The element Ru has an atomic electron affinity of 1.05 eV.

Tables give the atomic electron affinity of Rh as 1.14 eV.